First-principles data

Compound; Space group; Case; Theory; Result; experiment
V3Mo5; Im-3m; -; PET-OMAD-S (machine-learned potential); "min. optical phonon freq. at Γ (imag. as negative) 179.7 cm⁻¹; mean linear thermal expansivity at room temperature 5.891 ppm/K; Grüneisen γ(300 K) 1.531; isobaric heat capacity Cp at room temperature 184.32 J/(mol K); absolute entropy at 298.15 K 215.68 J/(mol K)"; -
Ag2FeGeS4; I-4; -; r2SCAN meta-GGA; "Cv (T = 50 K) 64.0 J/(mol K); Cv (T = 100 K) 114.4 J/(mol K); Cv (T = 200 K) 164.8 J/(mol K); Cv (T = 298 K) 182.4 J/(mol K); Cv (T = 600 K) 195.2 J/(mol K); Cv (T = 1000 K) 197.6 J/(mol K)"; -
MoSi2-type Zr2Pd; I4/mmm; -; PET-OMAD-S (machine-learned potential); "min. optical phonon freq. at Γ (imag. as negative) 110.7 cm⁻¹; mean linear thermal expansivity at room temperature 11.76 ppm/K; Grüneisen γ(300 K) 2.056; isobaric heat capacity Cp at room temperature 73.59 J/(mol K); absolute entropy at 298.15 K 117.12 J/(mol K)"; -
MgNb2S4; Pnnm; -; r2SCAN meta-GGA; "Cv (T = 50 K) 17.5 J/(mol K); Cv (T = 100 K) 64.4 J/(mol K); Cv (T = 200 K) 127.4 J/(mol K); Cv (T = 298 K) 150.5 J/(mol K); Cv (T = 600 K) 168.0 J/(mol K); Cv (T = 1000 K) 172.2 J/(mol K)"; -
NOCl; P2_1/c; -; r²SCAN+rVV10, harmonic, at constant volume; harmonic heat capacity CV at 298 K (r2SCAN) 60.9 J/(mol K); -
SrRhSi; P4/nmm; -; r²SCAN+rVV10; "energy above the convex hull 0.0 meV per atom; cohesive energy per atom 5.03 eV/atom; N(EF) 0.43 per eV per atom; band value of the electronic specific heat coefficient 3.03 mJ/(mol K²); density 4.98 g/cc"; -
K2PdVSe4; Fddd; -; r²SCAN+rVV10; "energy above the convex hull 62 meV per atom; cohesive energy per atom 3.72 eV/atom; N(EF) 0.54 per eV per atom; band value of the electronic specific heat coefficient 10.16 mJ/(mol K²); density 4.28 g/cc"; -
Ru2CoPt4Cu; P4/mmm; -0.5% (001) biaxial strain; PBEsol+DMFT; Sommerfeld coefficient γ 81.20 mJ/(mol K²); -
TaFe2; P63/mmc; -; r2SCAN meta-GGA; "vibrational contribution to the entropy at 50 K 6.9 J/(mol K); vibrational contribution to the entropy at 100 K 26.7 J/(mol K); vibrational contribution to the entropy at 200 K 63.3 J/(mol K); vibrational contribution to the entropy at 298 K 89.7 J/(mol K); vibrational contribution to the entropy at 600 K 139.8 J/(mol K); vibrational contribution to the entropy at 1000 K 177.6 J/(mol K)"; standard entropy = 106.7 J/(mol K) (hexagonal, 298 K)
AlSiCN; P3m1; -; PET-OMAD-S (machine-learned potential); absolute entropy at 298.15 K 39.512 J/(mol K); -
HoPO4; I4_1/amd; -; r2SCAN meta-GGA; "Cv (T = 50 K) 13.2 J/(mol K); Cv (T = 100 K) 40.2 J/(mol K); Cv (T = 200 K) 76.8 J/(mol K); Cv (T = 298 K) 99.0 J/(mol K); Cv (T = 600 K) 129.6 J/(mol K); Cv (T = 1000 K) 141.6 J/(mol K)"; heat capacity = 102.1 J/(mol K) (298.15 K, fit to adiabatic and scanning calorimetry)
KAg2MnBr8; P-1; -; r²SCAN+U+rVV10; "energy above the convex hull 62 meV per atom; N(EF) 0.36 per eV per atom; band value of the electronic specific heat coefficient 10.1 mJ/(mol K²); density 4.40 g/cc"; -
Sc5TaIr6; Immm; -; r2SCAN meta-GGA; "energy above the convex hull 28 meV per atom; cohesive energy per atom 6.92 eV/atom; N(EF) 0.29 per eV per atom; band value of the electronic specific heat coefficient 8.3 mJ/(mol K²); density 13 g/cc; E_form (SOC) -1.002 eV/atom"; -
BaCu4Se4; I4/m; -; r2SCAN meta-GGA; "energy above the convex hull 99 meV per atom; cohesive energy per atom 3.67 eV/atom; N(EF) 0.81 per eV per atom; band value of the electronic specific heat coefficient 17.10 mJ/(mol K²); density 6.02 g/cc"; -
Sr2IrGa6; P-3m1; -; r2SCAN meta-GGA; "energy above the convex hull 98 meV per atom; cohesive energy per atom 3.57 eV/atom; N(EF) 0.32 per eV per atom; band value of the electronic specific heat coefficient 6.75 mJ/(mol K²); density 7.18 g/cc; E_form (SOC) -0.481 eV/atom"; -
Ni8Sn; I4/mmm; -; PBEsol+DMFT; Sommerfeld coefficient γ 82.332 mJ/(mol K²); -